## GeN₄SiZn₂ in I4̄, temperature: 300 K
r²SCAN results
lattice thermal conductivity κ_L of an individual 100 nm crystallite along the a axis: 14 W/m-K
b-axis κ_ph within one 100 nm crystallite: 14 W/m-K
intragranular κ_lat along the c axis (grain size 100 nm): 14 W/m-K

## CaCuH₄K in P2₁/m
r²SCAN results
first-neighbor distance r(Cu–H): 1.60 Å
first-neighbor distance r(Ca–H): 2.37 Å
first-neighbor distance r(K–H): 2.69 Å

## CaMg5S6 in C2/m
r²SCAN results
second-order elastic constant C11: 146 GPa
second-order elastic constant C12: 41.0 GPa
second-order elastic constant C13: 40.1 GPa
second-order elastic constant C22: 144 GPa
second-order elastic constant C23: 39.5 GPa
second-order elastic constant C33: 147 GPa

## O₆PbVW in C2
r2SCAN+U results
electron occupation of the 5d subshell per tungsten atom: 2.9
centroid of the occupied W 5d PDOS (E_VBM = 0): -5.62 eV
electron occupation of the 2p subshell per oxygen atom: 4.9
centroid of the occupied O 2p PDOS (E_VBM = 0): -3.84 eV

## AlCo₂In in P3̄m1
GGA-PBEsol results
DOS within ~0.4 eV of E_F: 0.612 states/eV per atom
degree of spin polarisation around E_F: 5.96 %
largest atomic spin magnetic moment: 0.381 μ_B

## N₃OTi₈ in C2/m
r²SCAN results
worst-axis ρ_0λ: 14.9 ×10⁻¹⁶ Ω m²

## 3R-tantalum disulphide, -3% [0001] uniaxial strain, lateral dimensions fixed
rVV10 results
remark: without LO-TO splitting
highest Γ-point phonon frequency: 391 cm^-1
measured: unstrained TaS2 (2H, P63/mmc): highest zone-centre phonon = 404 cm⁻¹ (single crystal, 300 K, Raman spectroscopy)

## C13H12O2S2 in P21
r2SCAN+rVV10 results
ΔE_hull: 184 meV atom⁻¹
E_coh: 4.96 eV atom⁻¹
crystal density: 1.55 g/cm³

## HSeY in P6̄m2
r²SCAN results
remark: signs depend on the cell's orientation
22 component of the linear electro-optic tensor r: 1.34 pm/V

## GdAu2In in Fm-3m
r²SCAN results
electron occupation of the 5d subshell per gadolinium atom: 2.3
centre of gravity of the occupied Gd 5d states with respect to the Fermi energy: -3.01 eV
electron occupation of the 4f subshell per gadolinium atom: 7.1
centre of gravity of the occupied Gd 4f states with respect to the Fermi energy: -5.55 eV
electron occupation of the 5d subshell per gold atom: 9.6
centre of gravity of the occupied Au 5d states with respect to the Fermi energy: -4.77 eV

## AuTaF6 in R-3
r²SCAN results
remark: elastically unstable
second-order elastic constant C11: 18.3 GPa
second-order elastic constant C12: 10.8 GPa
second-order elastic constant C13: 15.6 GPa
second-order elastic constant C33: 40.4 GPa
second-order elastic constant C44: -0.5 GPa
second-order elastic constant C14: -0.2 GPa

## TiW in Pbcm
r²SCAN results
worst-axis ρ_0λ: 14.9 ×10⁻¹⁶ Ω m²